DFT results

PBE0 gives a complex of F replacing O and Y replacing Hf in baddeleyite-type hafnium oxide a transition level above valence band (+1/0) of 0.61 eV and a transition level above valence band (0/-1) of 6.05 eV.

DFT-r2SCAN gives Sr3ZnIrO6 (space group C2/c) a field gradient Vzz (Zn) of -6.59 ×10²¹ V/m², a field gradient's asymmetry (Zn) of 0.67, a quadrupole coupling size (Zn) of 19.4 MHz and a highest NQR line (Zn) of 5.43 MHz.

DFT-r2SCAN gives LuAl3C3 (space group P63/mmc) a mean Bader basin volume (Lu) of 12.3 Å³, a mean Bader basin volume (Al) of 4.4 Å³ and a mean Bader basin volume (C) of 19.7 Å³.

DFT-r2SCAN predicts that a neutral Cu vacancy in La4CuAu2As8 (space group P1) has a change of the net moment by a vacancy of 0.00 μB.

PBE0+SOC predicts that lithium indium telluride (space group P-3m1) (at 6 GPa) (remark: without LO-TO splitting) has a highest zone-center phonon of 304 cm-1.

DFT-r2SCAN gives SrCuCrSe3 (space group P21/m) a nearest neighbours (Cu–Se) of 2.44 Å, a nearest neighbours (Cr–Se) of 2.54 Å and a nearest neighbours (Sr–Se) of 3.13 Å.

DFT-r2SCAN gives Lu5Si3 on Si(001), with segregated Pt an interface energy of 0.49 J/m².

DFT-PBEsol predicts that Ti2Sn (space group I4/mcm) has a volume of 18.7 Å³/atom. When Ti2Sn (P63/mmc) is measured, the volume is 17.81 Å³/atom (diffraction).

PBEsol+SOC predicts that KCoBr3 (space group P63/mmc) (AFM, alternating (0001) planes) has a magnetic moment of 0.00 μB/atom.

r2SCAN+rVV10 predicts that MgZn2Br6·6H2O (space group Immm) has an elastic constant (C11) of 24.1 GPa, an elastic constant (C12) of 10.1 GPa, an elastic constant (C13) of 17.2 GPa, an elastic constant (C22) of 34.5 GPa, an elastic constant (C23) of 13.3 GPa and an elastic constant (C33) of 28.6 GPa.

r2SCAN+rVV10 shifted to the HSE06 gap gives Cs2LiScAt6 (space group Fm-3m) an onset of direct absorption at 10 per μm of 3.19 eV, a direct absorption at 589 nm of 0.00 per μm and an efficiency of an ideal solar cell 0.5 μm thick by direct absorption of 5.5 %.

DFT-r2SCAN predicts that CrSbS2 (space group P21/m) has a volume of 21.1 Å³/atom.

MS1 predicts that the (11-20) surface of Pb2SnSTe2 (space group P3m1) (11.0 Å film) has a surface electron affinity of 3.86 eV.

DFT-HSE06 gives a H vacancy defect in benzene chromium tricarbonyl (space group P21/m) a transition level above valence band (0/-1) of 2.71 eV and a transition level below conduction band (0/-1) of 1.46 eV.

DFT-HSE06 gives A15 Zr3Au (space group Pm-3n) (biaxially strained by +3% in the (111) plane) a computed band gap of 0.00 eV. As measured, unstrained Zr3Au (Pm-3n) has a band gap of 0 eV (a metal, no gap).

r2SCAN and HSE06 gives BaCuPd2F8 (space group P-1) a static dielectric constant of 6.4.

DFT-r2SCAN gives Tm6SbO12 (space group R-3) a formation energy of -3.49 eV/atom.

DFT-HSE06 predicts that Bi3O4Br (space group P4/mmm) has a computed widest gap near the Fermi level of 2.015 eV and a computed gap between filled and empty levels of 2.015 eV.

DFT-r2SCAN predicts that InGa3O6 (space group Cm) has a density of 6.12 g/cm³, an energy above competing phases of 23 meV/atom and a cohesive energy of 4.80 eV/atom.

DFT-r2SCAN gives BaAu11 (space group I41/amd) an electrons per atom (filled shells, Ba 5p) of 6.0, a band centre from the Fermi level (filled shells, Ba 5p) of -13.58 eV, an electrons per atom (filled shells, Au 5d) of 9.8 and a band centre from the Fermi level (filled shells, Au 5d) of -4.20 eV.

r2SCAN + SOC gives CrMn2Fe (space group P4/mmm) an orbital moments (spins along a, Fe) of -0.009 μB.

DFT-r2SCAN predicts that WFe14Ge (space group Cmmm) has a resistivity times mean free path along worst axis of 23.5 ×10⁻¹⁶ Ω m² and a spin polarisation of current of 37 %.

DFT-r2SCAN gives Y2Zr3Zn2 (space group R3m) a nearest neighbours (Zr–Zn) of 2.77 Å, a nearest neighbours (Zr–Zr) of 2.88 Å and a nearest neighbours (Y–Zn) of 2.97 Å.

r2SCAN+U+rVV10 gives MgMn5FeO12 (space group P1) a Curie Weiss temperature of -55 K.